When Sr2MgRuO6 (No. 148) is calculated with r2SCAN, the magnetic moment per atom is 0.2 μB per atom.
When O (P42/mnm) (at 4.5 GPa) is calculated with r2SCAN+D3(BJ)-ATM, the magnetic moment per atom is 1.0 μB per atom.
We ran r2SCAN on Pd8Ge (I4/mmm) and found that its magnetic moment per atom is 0.0 μB per atom.
We ran r2SCAN on Ho2NiSi (No. 38) (remark: 4f moments left out) and found that its magnetic moment per atom is 0.0 μB per atom.
We ran r2SCAN on Sr2FeO2F2 (No. 139) (-3.6% uniaxial strain along [110], other dimensions held) and found that its magnetic moment per atom is 0.5 μB per atom.
When Tl2MoO6 (No. 88) is calculated with r2SCAN, the magnetic moment per atom is 0.0 μB per atom.
When Co8Pt (No. 63) is calculated with r2SCAN+rVV10, the magnetic moment per atom is 1.6 μB per atom.
We ran r2SCAN on Np2AmO6 (No. 164) and found that its magnetic moment per atom is 1.2 μB per atom.
We ran r2SCAN on V4Fe3Ru (No. 123) and found that its magnetic moment per atom is 0.4 μB per atom.
We ran r2SCAN on Cs2Al2Sb2O7 (P-3m1) and found that its magnetic moment per atom is 0.0 μB per atom.
We ran r2SCAN+rVV10 on Li3Ti4NiPt3In3Sn (No. 8) and found that its magnetic moment per atom is 0.0 μB per atom.
When MnPtIrO6 (No. 163) is calculated with r2SCAN+U, the magnetic moment per atom is 0.2 μB per atom.
We ran PBEsol+U on CuMn2InS4 (I-42m) and found that its magnetic moment per atom is 0.0 μB per atom.
We ran r2SCAN on CsBa2NpO5 (No. 71) and found that its magnetic moment per atom is 0.0 μB per atom.
We ran r2SCAN on NbCo3Si2 (No. 123) and found that its magnetic moment per atom is 0.2 μB per atom.
We ran r2SCAN on MoCo2Pt (No. 119) and found that its magnetic moment per atom is 0.7 μB per atom.
We ran vdW-DF-cx on NbPdTe5 (No. 63) and found that its magnetic moment per atom is 0.0 μB per atom.
We ran r2SCAN+rVV10 on Rb3Pa2UAs6 (No. 12) and found that its magnetic moment per atom is 0.1 μB per atom.
When Au4ZrO4 (No. 1) is calculated with r2SCAN, the magnetic moment per atom is 0.0 μB per atom.
When rhombohedral C60 polymer (C) (No. 166) is calculated with r2SCAN+rVV10, the magnetic moment per atom is 0.0 μB per atom.
We ran revTPSS on L10 CoPt (+1% uniaxial strain along [001]) and found that its magnetic moment per atom is 1.1 μB per atom. Experiment gives unstrained CoPt (P4/mmm) a net moment of 1.2 μB/atom.
When Sc12Mn5C15 (No. 189) is calculated with r2SCAN, the magnetic moment per atom is 0.1 μB per atom.
We ran r2SCAN on Co13Pt3 (No. 44) and found that its magnetic moment per atom is 1.6 μB per atom.
When CrFe14Ir (No. 65) is calculated with r2SCAN, the magnetic moment per atom is 2.2 μB per atom.